First-principles data

rhombohedral B$_2$BaHfO$_6$ in R$\bar{3}$ was studied in r2SCAN0, where its computed band gap equals 7.85 eV.

Within PBEsol, monoclinic strontium silver tantalum sulfide SrAgTaS$_4$ in P2$_1$/m is found to have a hole mass (harmonic mean over directions) of 1.137 m_e.

tetragonal FPrS in P4/nmm was studied in PBEsol, where its largest spin moment on one atom equals 1.925 μB.

cubic intermetallic ZrRhCuSn in F$\bar{4}$3m was studied in HSE06, where its computed band gap equals 0.16 eV.

monoclinic barium tantalum sulfide Ba$_3$Ta$_2$S$_8$ in P2/m was studied in r2SCAN+rVV10, where its elastic constant (C44) equals 16.9 GPa, its elastic constant (C55) equals 33.0 GPa, its elastic constant (C66) equals 9.7 GPa, its elastic constant (C15) equals 5.5 GPa, its elastic constant (C25) equals 0.3 GPa and its elastic constant (C35) equals 2.8 GPa.

hexagonal intermetallic RhZnAl$_2$ in P6$_3$/mmc was studied in r2SCAN, where its energy of formation equals -0.59 eV/atom.

Within rVV10, trigonal vanadium(IV) telluride in P$\bar{3}$m1 is found to have a volume of 26.6 Å³/atom. Experiment gives VTe2 (C2/m) a volume of 24.47 Å³/atom (diffraction).

Within r2SCAN+U+rVV10, gamma-iron(III) oxyhydroxide in Cmc2$_1$ is found to have a bulk over shear modulus of 1.96, a longitudinal sound speed of 6.50 km/s, a transverse sound speed of 3.58 km/s, a mean sound speed of 3.99 km/s, a Debye temperature of 567 K and a minimum lattice thermal conductivity of 1.7 W/(m K).

rhombohedral copper aluminum phosphide Cu$_3$AlP$_2$ in R$\bar{3}$m was studied in r2SCAN+rVV10, where its energy of formation equals -0.06 eV/atom.

monoclinic intermetallic Au$_3$Ag$_2$ in C2/m (biaxially strained by -2.4% in the (001) plane) was studied in EAM (force field), where its lowest optical phonon at the zone centre (negative if imaginary) equals 57.71 cm⁻¹.

Within HSE06 + spin-orbit coupling, holes in triclinic CdHg$_2$O$_6$S in P$\bar{1}$ is found to have a Seebeck coefficient at 300 K (doping 1e+18 per cm³) of 594 μV/K, a Seebeck coefficient at 300 K (doping 1e+19 per cm³) of 396 μV/K, a Seebeck coefficient at 300 K (doping 1e+20 per cm³) of 206 μV/K and a Seebeck coefficient at 300 K (doping 1e+21 per cm³) of 58 μV/K.

PtO$_2$/BiTeCl bilayer was studied in HSE06 with r2SCAN's spin-orbit shift, where its computed lower sheet's gap equals 1.54 eV and its computed upper sheet's gap equals 3.43 eV.